Calculated properties

- SrPtGe3 (#107), -1.5% biaxial strain in the (001) plane: PET-OMat-S (machine-learned potential) V/N 20.8 Å^3/atom
- Hf4Mn2Ir4NiPtAl4 (#121): r2SCAN meta-GGA V/N 15.0 Å^3/atom
- BaIn2Ga2 (#139), +2.4% biaxial strain in the (110) plane: DFT (PBEsol) V/N 25.9 Å^3/atom
- 2H-CuAlO2 (#194): DFT (PBEsol) V/N 10.0 Å^3/atom; vs experiment: volume = 9.99 Å³/atom (diffraction)
- C24H16N2 (#14): rVV10 (remark: doubtful: the cell isn't fully relaxed) V/N 9.2 Å^3/atom; vs experiment: volume = 9.37 Å³/atom (113 K, diffraction)
- Pt3Cu (#166): MEAM (force field) V/N 14.4 Å^3/atom
- RaNi2F6 (#162): r²SCAN+U V/N 15.8 Å^3/atom
- CaLa2N (#166): r²SCAN+rVV10 V/N 30.1 Å^3/atom
- BaYPt2Zn2 (P-3m1): r2SCAN meta-GGA V/N 23.0 Å^3/atom
- NaCu4S4 (#164): r2SCAN meta-GGA V/N 16.7 Å^3/atom
- Ta2Cr3Al (#166): r2SCAN meta-GGA V/N 14.0 Å^3/atom
- ordered Ga0.625Al0.375Sb0.5As0.5 (#38), -1.5% uniaxial strain along [100]: DFT (PBEsol) V/N 25.5 Å^3/atom
- Ba2In2O4(O2) (#38): r2SCAN meta-GGA V/N 15.5 Å^3/atom
- Cs3BiU2S9 (#164): r²SCAN+rVV10 V/N 28.7 Å^3/atom
- C14H14Cl2HgN2O (#2), at 3 GPa: rVV10 V/N 9.4 Å^3/atom; vs experiment: C14H14Cl2HgN2O (P-1) at ambient pressure: volume = 11.55 Å³/atom (293 K, diffraction)
- Y4CBi2 (#139): r²SCAN+rVV10 V/N 26.4 Å^3/atom
- AgLi2LaBi2 (#164): PET-OMAD-S (machine-learned potential) V/N 23.5 Å^3/atom
- Ga2Al5As2Sb5 (#160), +2.4% uniaxial strain along [0001]: PET-OMat-S (machine-learned potential) V/N 28.6 Å^3/atom
- Rb2KTe3 (Pbam): r²SCAN+rVV10 V/N 37.7 Å^3/atom
- spinel LiTi2O4: vdW-DF3-opt2 V/N 10.5 Å^3/atom; vs experiment: volume = 10.55 Å³/atom (diffraction)
- Zr2Mn17 (#8): r2SCAN meta-GGA V/N 15.4 Å^3/atom
- BaZn2O3 (Immm): DFT (PBEsol) V/N 13.1 Å^3/atom
- Fr2NaAlH6 (#225): r2SCAN meta-GGA V/N 16.8 Å^3/atom
- Co10FeCu (#8): PET-OMat-S (machine-learned potential) V/N 10.9 Å^3/atom